NaAlI4 (Pnma, 24 atoms per cell, diffraction) | measured | volume of the unit cell 990.9 Å³, or 41.29 Å³ per atom